Compound  Symmetry  Case  Theory  Remark  Result  experimental value
gamma-CuTi-type AgTi  -  -  r²SCAN  -  room-temperature resistivity 10 μΩ·cm  -
CeO₄P  Cmcm, #63  -  r²SCAN+U  -  theoretical density 5.65 g/cm³; energy above the convex hull of competing phases 392 meV per atom  CeO4P (P21/c): density 5.22 g/cm³ (298 K)
BiIn  P4/nmm, #129  -  rev-vdW-DF2  -  magnetization M 0.0 μB per atom  -
AlB2-type B₂Mg  P6/mmm, #191  -  GGA-PBEsol  -  average DOS within approximately ±0.4 eV of the Fermi level 0.227 states/eV per atom; polycrystalline shear modulus in the Voigt-Reuss-Hill approximation 125.5 GPa; modulus of elasticity (Hill average) 295.9 GPa; elastic stiffness coefficient c11 437.5 GPa; elastic stiffness coefficient c13 33.65 GPa; elastic stiffness coefficient c33 278.9 GPa  shear modulus 115.6 GPa (polycrystal, 295 K, resonant ultrasound spectroscopy), Young's modulus 385 GPa (single crystal, 60 mN load, inclusion grains in sintered sample, nanoindentation)
CKNO  Ima2, #46  -  r²SCAN  -  theoretical density 2.11 g/cm³; atomization energy per atom 5.11 eV atom⁻¹  -
AsNb  P6₃/mmc, #194  -  GGA-PBEsol  -  elastic stiffness coefficient c13 149.4 GPa; elastic stiffness coefficient c33 256.7 GPa; elastic stiffness coefficient c44 106.8 GPa; Drude plasma energy ħω_p averaged over directions 2.458 eV; intraband plasma energy for polarisation parallel to the basal plane 2.511 eV; c-axis Drude plasma frequency 2.347 eV  -
AsBaMn₂Sb  I4mm, #107  -  r²SCAN  -  calculated electronic band gap 0.6 eV  -
O₂Ti  P3₁21, #152  +1% [112̄0] uniaxial strain, lateral dimensions fixed  GGA-PBE  doubtful  reciprocal of the direction-averaged inverse hole effective mass 1.674 m_0  unstrained O2Ti (anatase, I41/amd): hole mass 0.8 m_e
CsCl-type AlRu  -  -  GGA-PBE  -  elastic stiffness coefficient c44 126.9 GPa; VRH Poisson's ratio 0.276; longitudinal sound velocity v_l (polycrystalline) 6.659 km/s; transverse wave speed c_T in a polycrystalline solid 3.703 km/s; θ_D^el 515.1 K  Poisson's ratio 0.28 (polycrystal, experimental column of Table 8)
Cd2MgS3  Imm2  -  HSE06@PBE  -  calculated minimum direct band gap 2.728 eV  -
TaVAl6  Cmmm  -  GGA-PBEsol  -  theoretical density 5.424 g/cm³; average nearest-neighbor distance 2.667 Å; lattice constant a 5.361 Å; b-axis lattice constant 8.390 Å; lattice parameter c 5.361 Å; average distance between V and its 12 nearest neighbours 2.774 Å  -
Na2Ca8O9  R-3m  -  r²SCAN  -  V/N 14 A^3/atom  -